Computed values

Q: What does r2SCANh give for InVO4 (Pnma)?
A: The V/N is 12.2 Å³ per atom.
Experiment gives InVO4 (Cmcm) a volume of 13.53 Å³/atom (diffraction).

Task: estimate the r2SCAN+rVV10 result for Sr2AgZrSe5 (Cmc21).
Answer: bare plasma frequency ω_pl 1.64 eV, square root of the mean-square Fermi velocity 2.61 ×10⁵ m/s, interconnect figure of merit ρλ 50.3 ×10⁻¹⁶ Ω m², minimum unscreened plasma frequency 0.60 eV, maximum plasma energy ħω_p 2.11 eV and ρλ product along the best axis 33.1 ×10⁻¹⁶ Ω m²

Q: What does r2SCAN+rVV10 give for CH8BN (Pnma)?
A: The average electron effective mass is 0.81 m₀.

Q: What does r2SCAN with HSE06 band edges give for the Cd_i defect in cubic Cd3BeS4 (P-43m) (remark: further charges may be stable)?
A: The (2+/0) charge transition level above the VBM is 1.95 eV and the (2+/0) charge transition level below the CBM is 0.81 eV.

Task: estimate the r²SCAN result for orthorhombic Sr2Ni9Ga (Cmmm).
Answer: bare plasma frequency ω_pl 3.28 eV, square root of the mean-square Fermi velocity 2.84 ×10⁵ m/s, interconnect figure of merit ρλ 15.1 ×10⁻¹⁶ Ω m², minimum unscreened plasma frequency 3.11 eV, maximum plasma energy ħω_p 3.48 eV and ρλ product along the best axis 13.1 ×10⁻¹⁶ Ω m²

Q: What does r2SCAN+rVV10 give for tetragonal CaVO2H (P4/mmm) (remark: not the ground state; doubtful)?
A: The mean density of states in a window of roughly ±0.2 eV centred on E_F is 0.393 states/eV per atom.

Q: What does r2SCAN with HSE06 band edges give for the Li_Zn defect in zinc aluminate spinel (Fd-3m) (remark: further charges may be stable)?
A: The acceptor ionization energy (0/−) is 1.21 eV and the (0/−) charge transition level below the CBM is 4.78 eV.

Q: What does r²SCAN give for hexagonal lithium borocarbide (P63/mmc)?
A: The Li RMS displacement per axis at 298 K is 0.099 Å, the B RMS displacement per axis at 298 K is 0.059 Å and the C RMS displacement per axis at 298 K is 0.062 Å.

Q: What does r²SCAN give for tetragonal Sc4HfRu (P4/mmm)?
A: The electric field gradient V_zz at Hf is 10.3 ×10²¹ V/m², the η_Q(Hf) is 0.00, the Hf quadrupolar coupling magnitude is 839 MHz, the highest Hf NQR frequency is 180 MHz, the electric field gradient V_zz at Ru is 5.40 ×10²¹ V/m² and the η_Q(Ru) is 0.00.

Task: estimate the r2SCAN+rVV10 result for 50La2O3·50Nb2O5 glass (remark: a learned potential made the glass).
Answer: material density 5.486 g/cm^3, elastic modulus 72.9 GPa, average coordination number of the cations 6.54, average nearest-neighbor bond length 2.274 Å and energy of formation -3.35 eV/atom

Q: What does r2SCAN+rVV10 with HSE06 band edges give for V on Mg's site in YMgAlSe4 (Imma) (in the growth that favours it most) (remark: further charges may be stable)?
A: The midgap formation energy is -0.10 eV.

Task: estimate the r2SCAN+rVV10 result for orthorhombic Ba5Bi2S2 (Cmc21).
Answer: calculated E_g^dir 0.62 eV

Q: What does r2SCAN+rVV10 give for rhombohedral tin disulfide (R-3m)?
A: The electric field gradient V_zz at Sn is 0.83 ×10²¹ V/m², the η_Q(Sn) is 0.00, the electric field gradient V_zz at S is -4.77 ×10²¹ V/m², the η_Q(S) is 0.00, the S quadrupolar coupling magnitude is 8.01 MHz and the highest S NQR frequency is 4.00 MHz.

Task: estimate the BEEF-vdW result for orthorhombic Sc3Pd (Immm).
Answer: mean density of states in a window of roughly ±0.4 eV centred on E_F 1.131 states/eV per atom

Task: estimate the HSE06 result for tetragonal NiCrN2 (I-42d).
Answer: calculated band gap in one spin channel 2.30 eV

Task: estimate the r2SCAN+rVV10 result for C12H16N2O4Se (C2).
Answer: nearest-neighbour H–N distance 1.03 Å, nearest-neighbour C–H distance 1.08 Å, nearest-neighbour C–C distance 1.39 Å, nearest-neighbour H–O distance 1.60 Å and nearest-neighbour O–Se distance 1.64 Å

Q: What does r2SCAN+DMFT at 600 K with a fixed double counting, paramagnetic give for tetragonal Cr5B3 (I4/mcm) (double counting: fixed, bands: r2scan, kelvin: 600)?
A: The E_g (DMFT, paramagnetic) is 0.0 eV, the DMFT mass enhancement 1/Z is 1.30, the Sommerfeld constant per formula unit calculated within DMFT is 15.6 mJ/(mol K²), the DMFT long-time local moment along one axis in the paramagnetic state, maximum over sites is 0.20 μB and the largest instantaneous local magnetic moment along one axis from DMFT is 1.87 μB.
Measurements on Cr5B3 (I4/mcm) find a band gap of 0 eV (metallic, no gap).

Task: estimate the r²SCAN result for hexagonal Zr6CuBi2 (P-62m).
Answer: Fermi-level density of states g(E_F) in the presence of SOC 0.76 per eV per atom

Task: estimate the r2SCAN+rVV10 result for As18Sb27Se55 glass (remark: a learned potential made the glass; its conductivities tend to be high).
Answer: Cahill-Pohl minimum thermal conductivity at 300 K 0.27 W/m-K, high-temperature amorphous limit of thermal conductivity (Cahill–Pohl) 0.28 W/m-K, longitudinal acoustic (LA) sound velocity v_LA 2.29 km s⁻¹ and transverse elastic wave velocity 1.23 km s⁻¹

Q: What does r²SCAN give for YHfPd2 (R-3m)?
A: The bare plasma frequency ω_pl is 4.16 eV, the square root of the mean-square Fermi velocity is 4.48 ×10⁵ m/s, the interconnect figure of merit ρλ is 13.8 ×10⁻¹⁶ Ω m², the minimum unscreened plasma frequency is 3.36 eV, the maximum plasma energy ħω_p is 4.50 eV and the ρλ product along the best axis is 12.1 ×10⁻¹⁶ Ω m².

Q: What does r2SCAN+rVV10 give for orthorhombic Cs2AgVS4 (Fddd) (300 K)?
A: The lattice thermal conductivity (κ_l) along [100] is 0.65 W/m-K, the b-axis lattice thermal conductivity is 0.33 W/m-K and the lattice thermal conductivity along the c axis is 0.32 W/m-K.

Task: estimate the r²SCAN result for tetragonal Y2InAlC (P4/mmm).
Answer: absorption cross section per unit volume of a small sphere in water from 400 to 700 nm 16 μm²/μm³ and absorption cross section per unit volume of a small sphere in water from 700 to 1350 nm 3.9 μm²/μm³

Q: What does PET-MAD-S 1.6 (machine-learned potential) give for orthorhombic scandium monogermanide (Cmcm)?
A: The min. optical phonon freq. at Γ (imag. as negative) is 107.2 cm^-1.

Q: What does PET-OMAD-S (machine-learned potential) give for monoclinic Sn3C4 (C2/m)?
A: The min. optical phonon freq. at Γ (imag. as negative) is -457.2 cm^-1.